First-principles data

tetragonal TiZrBa2N4 in #99, holes; HSE06 + spin-orbit coupling; Seebeck coefficient at 600 K (doping 1e+18 per cm³) 682 μV/K; Seebeck coefficient at 600 K (doping 1e+19 per cm³) 485 μV/K; Seebeck coefficient at 600 K (doping 1e+20 per cm³) 298 μV/K; Seebeck coefficient at 600 K (doping 1e+21 per cm³) 150 μV/K
Y5Si3H in P63/mcm, (10-11) surface; r²SCAN; work function 3.07 eV
orthorhombic indium sulphide in #36, holes; HSE06 + spin-orbit coupling; Seebeck coefficient at 600 K (doping 1e+18 per cm³) 754 μV/K; Seebeck coefficient at 600 K (doping 1e+19 per cm³) 556 μV/K; Seebeck coefficient at 600 K (doping 1e+20 per cm³) 358 μV/K; Seebeck coefficient at 600 K (doping 1e+21 per cm³) 166 μV/K
PbBiCu4FeS6 in Pmc21; r²SCAN; elastic constant (C11) 125 GPa; elastic constant (C12) 56.6 GPa; elastic constant (C13) 37.8 GPa; elastic constant (C22) 109 GPa; elastic constant (C23) 43.0 GPa; elastic constant (C33) 106 GPa
Hg2NI in P63/mmc; GGA-PBEsol; elastic constant C13 39.85 GPa; elastic constant C33 98.23 GPa; elastic constant C44 8.14 GPa; Poisson's ratio (Hill average) 0.395; longitudinal speed of sound in a polycrystal 3.018 km/s; transverse speed of sound in a polycrystal 1.257 km/s
Y6GaSn2 in P-62m; r²SCAN; log moment slope with log volume 0.12; hydrostatic bulk modulus 61.3 GPa
monoclinic AlZnLa in #12; r²SCAN (remark: doubtful); Drude plasma energy (mean over directions) 3.398 eV
cubic TaK2SbO6 in #225; r²SCAN; energy above hull 13 meV/atom; cohesive energy 5.27 eV/atom; density 6.31 g/cm³; formation energy with spin-orbit coupling -2.338 eV/atom
CaCu2Zn9 in I41/amd, (110) surface; r²SCAN; work function 3.81 eV
Tl2Y2PaS6 in C2/m; r2SCAN+rVV10; hole mass (along b) 27 m_e; hole mass (along a) 32 m_e
Sc4Ni2Zn5 in P2/m; r²SCAN; nearest neighbours (Zn–Zn) 2.51 Å; nearest neighbours (Ni–Ni) 2.54 Å; nearest neighbours (Ni–Zn) 2.55 Å; nearest neighbours (Sc–Ni) 2.57 Å
monoclinic NbEuSr2O6 in #14; r²SCAN; mean Bader charge (Sr) 1.62 e; mean Bader charge (Eu) 2.05 e; mean Bader charge (Nb) 2.86 e; mean Bader charge (O) -1.36 e
Ca8Zn3CoSi8O28 in P-4; r2SCAN+U; computed band gap 3.65 eV
2H-molybdenum ditelluride, start: r²SCAN; G0W0 from r2SCAN; least direct gap by G0W0 from r2SCAN 1.28 eV; excess of the least direct gap over the band gap by G0W0 from r2SCAN 0.22 eV [experiment: smallest direct gap = 1.06 eV (roughly, as the A exciton's energy, at an unstated temperature, by spectroscopic ellipsometry, on exfoliated multilayer flakes)]
tetragonal Ga3InMg12 in #123; r²SCAN; states at the Fermi level 0.38 per eV per atom
(210)-oriented orthorhombic W2MgO6 surface in #31, top layer O, then O and W2O, from the bulk band edges; r2SCAN+U; surface electron affinity 4.83 eV
HfVNi2Cu2Al2 in P-4m2; r²SCAN; field gradient Vzz (Hf) -3.19 ×10²¹ V/m²; field gradient's asymmetry (Hf) 0.09; quadrupole coupling size (Hf) 260 MHz; highest NQR line (Hf) 55.6 MHz; field gradient Vzz (V) 1.39 ×10²¹ V/m²; field gradient's asymmetry (V) 0.10
cubic Pt6FeLi in #225; r²SCAN; states at Fermi level with spin-orbit coupling 0.68 per eV per atom; cohesive energy with spin-orbit coupling 5.00 eV/atom
rhombohedral silicon phosphide in #166; r2SCAN + spin-orbit coupling (remark: The undoped crystal's own electrons and holes change the coefficient by 10 μV/K or more up to 10¹⁸ per cm³ at 600 K and up to 10¹⁹ at 900 K, and the second set's often at heavier doping and lower temperature too. Those values hang on the gap, and on giving electrons and holes the same relaxation time. r2SCAN usually makes a gap too narrow. HSE06 gives these bands a gap of 1.09 eV); undoped Seebeck coefficient (600 K) -80 μV/K; undoped Seebeck coefficient (900 K) -90 μV/K
yuanjiangite (SnAu); LAK; density of states within about 0.2 eV of the Fermi level 0.330 states/eV per atom; mean Fermi velocity 11.97 10⁵ m/s
FeCo2Pd6 in C2/m; r²SCAN; magnetic moment 1.02 μB/atom
F-43m SiC(110)/Pnma GdAlO3(001) heterointerface; r2SCAN+rVV10 with HSE06 band edges (remark: 4f levels left out); valence offset (film less substrate) 3.08 eV; conduction offset (film less substrate) -1.53 eV
zinc(II) selenide, Mg interstitial (Mg_i); a hydrogen-like model (on r2SCAN's band mass) (remark: a hydrogen-like estimate); defect's donor level, below the conduction-band bottom 0.02 eV; defect's deepest level, from the nearer band edge 0.08 eV
cubic calcium fluoride in #225, substitutional vanadium impurity at the Ca site; HSE; emission width at 300 K (hole capture at charge 0) 0.87 eV